Computed values

Formula & Space group & System & Functional & Volume [Å³/atom] & experiment \\
\hline
Li$_4$AgCl$_5$ & I4/mmm, tetragonal & - & r2SCAN+rVV10 & 17.8 & - \\
HfTiO$_4$ & P2/c, monoclinic & - & GGA-PBE & 11.4 & - \\
Mn$_2$PN$_3$ & P3$_1$, trigonal & - & r2SCAN+rVV10 & 11.3 & - \\
Rb$_2$HgMnCl$_6$ & Fm$\bar{3}$m, cubic & - & r²SCAN & 27.4 & - \\
Sr$_2$LaGa$_2$N$_3$ & I4/mmm, tetragonal & - & r²SCAN & 18.5 & - \\
ZrScNi4Si4 & Cmmm & - & GGA-PBEsol & 13.5 & - \\
Tl$_4$SiO$_4$ & I$\bar{4}$, tetragonal & - & r²SCAN & 22.2 & - \\
Mn$_2$SeTe & P$\bar{6}$m2, hexagonal & -1% isotropic strain within the (11$\bar{2}$0) plane & GGA-PBE & 20.9 & - \\
zinc blende ZnTe & - & -3.6% isotropic strain within the (001) plane & optB86b-vdW & 27.8 & unstrained ZnTe (F-43m): volume = 28.22 Å³/atom (diffraction) \\
CuFe$_2$InSe$_4$ & I$\bar{4}$2m, tetragonal & - & r²SCAN & 23.5 & - \\
HfMoV$_2$O$_8$ & C222, orthorhombic & 2:2 superlattice & PET-OMat-S (machine-learned potential) & 12.7 & - \\
half-Heusler ScPdSb & F-43m & - & r2SCAN+rVV10 & 21.0 & - \\